First-principles data

Calculations on ordered GaTe0.25Se0.75 in P63mc (+1% [1-100] uniaxial strain) with rev-vdW-DF2 yield a computed minimum direct energy gap of 0.264 eV.
With DFT (r2SCAN), we obtain for CaB2S4 in Cccm a computed minimum direct energy gap of 2.555 eV.
With B3LYP, we obtain for Sn3CdS2Se2 in R-3m a computed minimum direct energy gap of 0.799 eV.
With HSE06+D3, we obtain for C2H6Cl2SO in P21 a computed minimum direct energy gap of 3.869 eV.
With DFT (r2SCAN), we obtain for ordered In0.25Ga0.25Al0.5N in P-42m (-1% biaxial strain parallel to (001)) a computed minimum direct energy gap of 2.406 eV.
With DFT (LDA), we obtain for Zn2Ga3AlO8 in R-3m (+5.4% shear strain between [1-100] and [0001]) a computed minimum direct energy gap of 2.820 eV.
With HSE12, we obtain for a sheet of LaFI2 (two layers, turned 180°, I over F) a computed minimum direct energy gap of 4.124 eV.
With hybrid DFT (HSE06), we obtain for Ca3YNP2 in Immm a computed minimum direct energy gap of 1.690 eV.
With DFT (PBEsol), we obtain for LiCa2AgCl6 in R3 (at 1 GPa) a computed minimum direct energy gap of 3.718 eV.
With hybrid DFT (HSE06), we obtain for La4SnPbO10 in P2/m a computed minimum direct energy gap of 2.848 eV and a direction-averaged hole mass m_h (harmonic mean) of 1.754 m_e.
With rVV10, we obtain for C2H4P4 in Cc (pressurized to 1.5 GPa) a computed minimum direct energy gap of 1.022 eV.
Calculations on ordered In0.8Ga0.2N in I-4 with DFT (r2SCAN) yield a computed minimum direct energy gap of 0.199 eV. In experiments on In0.8Ga0.2N (alloy, P63mc), the band gap is 0.98 eV (film, 10 K, photoluminescence).
Calculations on Ga2O3 in Ia-3 with hybrid DFT (HSE06) yield a computed minimum direct energy gap of 4.440 eV. In experiments on Ga2O3 (β, C2/m), the smallest direct gap is 4.9 eV (ARPES).
Calculations on GaSH in Amm2 with HSEsol yield a computed minimum direct energy gap of 3.972 eV.
With HISS, we obtain for KAgC2 in P4/mmm (-2.25% biaxial strain in the (110) plane) a computed minimum direct energy gap of 3.883 eV, an elastic strain energy of 13.46 meV per atom and a half-trace of the in-plane stress tensor (compression negative) of -4.182 GPa.
With DFT (r2SCAN), we obtain for Ga2AlP3 in Cm a computed minimum direct energy gap of 2.066 eV.
Calculations on SnPt2S3Se3 in P3m1 ((0001) plane strained biaxially by -2.4%, remaining dimensions unchanged) with rev-vdW-DF2 yield a computed minimum direct energy gap of 0.952 eV.
Calculations on C2Cl4N3P in Cmcm with HSE06+D3 yield a computed minimum direct energy gap of 4.968 eV and a direction-averaged hole mass m_h (harmonic mean) of 1.827 m_e.
Calculations on ordered In0.8Ga0.2P0.8As0.2 in R3m with DFT (LDA) (remark: doubtful: the gap is so narrow that the bands may be crossed or inverted) yield a computed minimum direct energy gap of 0.065 eV.
Calculations on AlB4N5 in I-4m2 (pressurized to 5 GPa) with r2SCAN50 yield a computed minimum direct energy gap of 8.161 eV.
Calculations on AgBa2TlI6 in R3 with hybrid DFT (HSE06) yield a computed minimum direct energy gap of 3.908 eV.
With rSCAN, we obtain for ZrSiS4 in I41/amd (pressurized to 4 GPa) a computed minimum direct energy gap of 2.163 eV.
Calculations on CsGaPH in P3m1 with M06 yield a computed minimum direct energy gap of 2.792 eV.
Calculations on InAlN2 in P3m1 (-0.8% uniaxial strain along [1-100]) with hybrid DFT (HSE06) yield a computed minimum direct energy gap of 2.057 eV. Experimentally, Al0.5In0.5N (alloy, wurtzite, P63mc) has an optical gap of 2.56 eV (film, sputtered on sapphire, degenerate n-type 10^20-10^21 cm-3, Burstein-Moss shifted).
Calculations on luzonite-type In0.25Ga0.75As with evGW@r2SCAN yield a computed minimum direct energy gap of 1.062 eV. Experiment gives In0.25Ga0.75As (alloy, F-43m) a band gap of 1.18 eV (film, strained on GaAs, optical measurement).
Calculations on TiSi3C4 in P3m1 (pressurized to 5 GPa) with DFT (PBEsol) yield a computed minimum direct energy gap of 1.341 eV.
Calculations on the (0001) surface of Pd2TeSe6 in P-31m (4.8-Å-thick slab) with hybrid DFT (HSE06) yield a computed minimum direct energy gap of 0.935 eV.
Calculations on BeO in P42/mnm (+2% biaxial strain in the (110) plane, other dimensions held) with CAM-B3LYP yield a computed minimum direct energy gap of 12.18 eV. Experimentally, unstrained BeO (P63mc) has a band gap of 10.6 eV.
With hybrid DFT (HSE06), we obtain for HgZn3S2Se2 in Pm a computed minimum direct energy gap of 1.819 eV.
Calculations on ZrCoAs in F-43m with DFT (LDA) yield a computed minimum direct energy gap of 1.986 eV.
With GFN1-xTB (tight binding), we obtain for TiSi4C5 in I-4m2 a computed minimum direct energy gap of 0.875 eV.
With hybrid DFT (HSE06), we obtain for Al4P2BiSb in P-4m2 a computed minimum direct energy gap of 0.964 eV.